First-principles data

At the PET-OMat-S (machine-learned potential) level, C3MoW2 (Cm) shows a shear modulus (Hill average) of 253.3 GPa, a Young's modulus (Hill average) of 617.6 GPa, a Poisson's ratio (Hill average) of 0.219, a longitudinal speed of sound in a polycrystal of 7.319 km/s, a transverse speed of sound in a polycrystal of 4.390 km/s and an elastic Debye temperature of 659.9 K.

At the r2SCAN+rVV10 level, the Pt (100)/SrBi2Ta2O9 (100) interface shows a shortest distance across of 2.01 Å and an interface dipole of -0.578 eV.

At the r2SCAN+U level, Ba3CeO9Pu2 (P-3m1) shows a volume of 17.3 Å³ per atom.

At the r2SCAN+U level, In2O7V2 (Cm) shows a mean Bader charge (In) of 2.01 e, a mean Bader charge (V) of 2.17 e and a mean Bader charge (O) of -1.19 e.

At the r2SCAN shifted to the HSE06 gap level, AgO4Te (P21/c) shows a refractive index at 589 nm (along b) of 4.42, a refractive index at 589 nm (at 22° from a) of 3.21 and a refractive index at 589 nm (at 38° from c) of 5.17.

According to WC, Cs2PdSe2 (Immm) has a volume of 31.4 Å³ per atom.

At the DFT-PBEsol level, CrTi5 (Cmmm) shows a density of states within about 0.2 eV of the Fermi level of 1.298 states/eV per atom.

At the DFT-r2SCAN level, AgNi4Sc5 (P4/mmm) (remark: metallic, and in good metals electrons carry most of the heat) shows a bulk over shear modulus of 2.61, a longitudinal sound speed of 5.34 km/s, a transverse sound speed of 2.69 km/s, a mean sound speed of 3.01 km/s, a Debye temperature of 353 K and a minimum lattice thermal conductivity of 0.92 W/(m K).

According to DFT-PBEsol, GeInO7SiY (P1) has a mean electronic relative permittivity of 3.572 and a long-wavelength refractive index (mean over directions) of 1.890.

At the r2SCAN with HSE06 band edges level, the point defect Zr_{Ti} in PZT 25/75 (Pb4ZrTi3O12) (I4mm) (at (0, 0, 0.77) on Wyckoff site 2a, growth optimized to form this defect) shows a formation energy with Fermi level at valence band top (charge +2) of 0.89 eV and a formation energy with Fermi level at valence band top (charge 0) of 0.00 eV.

At the r2SCAN+rVV10 with dielectric-dependent hybrid r2SCAN band edges level, CdSnAs2 (101) on a ZnSnSb2 (101) substrate (remark: not checked against measurements) shows a valence offset (film less substrate) of -0.52 eV and a conduction offset (film less substrate) of -0.66 eV.

At the DFT-r2SCAN level, LiPSr (P63/mmc) (T/K = 300) shows a median free path (heat carriers) of 20 nm, a median speed (heat carriers) of 3.1 km/s and a median lifetime (heat carriers) of 6.0 ps.

At the DFT-r2SCAN level, the (11-20) surface of C4CrNb2Zr (R3m) (7.9 Å slab) (remark: doubtful) shows a work function of 3.63 eV.

According to DFT-r2SCAN, CuPt2Rh2 (C2/m) has a volume of 14.0 Å³ per atom.

According to WC, Nb2O10TaV (Cm) (at 8 gigapascals) has a calculated smallest direct gap of 1.517 eV.

According to r2SCAN+rVV10 shifted to the HSE06 gap, ClF4Ir (P21) has a calculated onset above band gap of 0.11 eV, an onset of direct absorption at 10 per μm of 2.01 eV, a direct absorption at 589 nm of 18 per μm and an efficiency of an ideal solar cell 0.5 μm thick by direct absorption of 26.3 %.

According to DFT-r2SCAN, the (010) surface of LaMgO6SrTa (Pc) (O termination above O and La, from the bulk band edges) has a surface electron affinity of 2.09 eV.

At the r2SCAN+rVV10 level, Au2BaCaSb2 (P-3m1) shows a volume of 27.6 Å³ per atom.

As measured, unstrained SnS2 (P-3m1) has a static permittivity of 17.8 (in the basal plane). According to r2SCAN+D3(BJ), tin(IV) sulfide (SnS2) (Fd-3m) (shear strain of +5.4% between the [001] and [110] directions) has a static permittivity of 12.5.

At the r2SCAN+rVV10 level, the Cr3C2 (001)/BaWO4 (001) interface (remark: this method failed a lab check: work of separation) shows a work of separation of 1.78 J/m².

At the DFT-r2SCAN level, Li2O3Ta (C2/c) shows a density of 7.419 g/cm³, a mean distance to the nearest neighbour of 2.028 Å, a lattice constant a of 5.273 Å, a lattice constant b of 8.710 Å, a lattice constant c of 5.082 Å and a β of the conventional cell of 111.3 °.

At the DFT-r2SCAN level, AlNbPd (Cmcm) shows a unscreened plasma energy of free electrons of 5.59 eV, a least unscreened plasma energy over polarisations of 3.98 eV, a lowest plasmon of 17.72 eV, a plasmonic quality −ε1/ε2 at 633 nm of 0.26, a sunlight absorbed by an opaque piece of 38 % and a daylight through a 10 nm film of 28 %.

According to r2SCAN+rVV10, the Co2Si (001)/NbAs (001) interface has a shortest distance across of 2.39 Å.

At the DFT-r2SCAN level, CuLaPt (P-6m2) shows a bulk modulus of 97 GPa.

At the DFT-r2SCAN level, Ba3P14 (P21/c) shows a calculated band gap of 2.00 eV.

At the r2SCAN+rVV10 level, the Sn (101)/LuIr2 (110) interface shows a work of separation of 3.29 J/m², a shortest distance across of 2.63 Å and a contact potential of -0.383 eV.

According to DFT-r2SCAN, Ga2Nb2Y (I4/mmm) has a field gradient Vzz (Ga) of -3.10 ×10²¹ V/m², a field gradient's asymmetry (Ga) of 0.00, a quadrupole coupling size (Ga) of 12.8 MHz and a highest NQR line (Ga) of 6.41 MHz.

At the G₀W₀@r2SCAN level, Ag3Zn5Al3 (R3m) (start: r²SCAN) shows a lifetime of electrons at 2 eV by G0W0 of 12.9 fs, an inelastic mean free path of electrons at 2 eV by G0W0 of 12.7 nm, a lifetime of holes at 2 eV by G0W0 of 12.5 fs, an inelastic mean free path of holes at 2 eV by G0W0 of 12.4 nm and an inelastic mean free path of electrons at 5 eV by G0W0 of 3.7 nm.

According to r2SCAN+rVV10 with HSE06 band edges, the point defect V_{In} in InScTe3 (Cmc21) (at the chemical potential limit most favorable to the defect) (remark: further charges may be stable) has a formation energy with Fermi level at valence band top (charge +3) of 2.23 eV, a formation energy with Fermi level at valence band top (charge +2) of 1.90 eV, a formation energy with Fermi level at valence band top (charge +1) of 1.62 eV, a formation energy with Fermi level at valence band top (charge -1) of 2.07 eV, a formation energy with Fermi level at valence band top (charge -2) of 2.61 eV and a formation energy with Fermi level at valence band top (charge -3) of 3.33 eV.

According to r2SCAN with HSE06 band edges, Zr on Y's site in SrY2O4 (Fd-3m) (remark: further charges may be stable) has a zero phonon line (hole capture at charge 0) of 4.73 eV, a relaxation energy (hole capture at charge 0) of 1.08 eV, a mean phonon energy (hole capture at charge 0) of 62 meV, a lower bound on the Huang Rhys factor (hole capture at charge 0) of 17.3, a classical barrier to nonradiative capture (hole capture at charge 0) of 3.10 eV and an emission peak if radiative (hole capture at charge 0) of 3.66 eV.

According to DFT-r2SCAN, F6NaPbY (P42nm) has a distance to the next valence band of 0.00 eV.

At the r2SCANh+SOC level, Ba4BrHN2 (R-3m) (-1.5% equibiaxial strain in (0001)) shows a calculated band gap of 1.93 eV.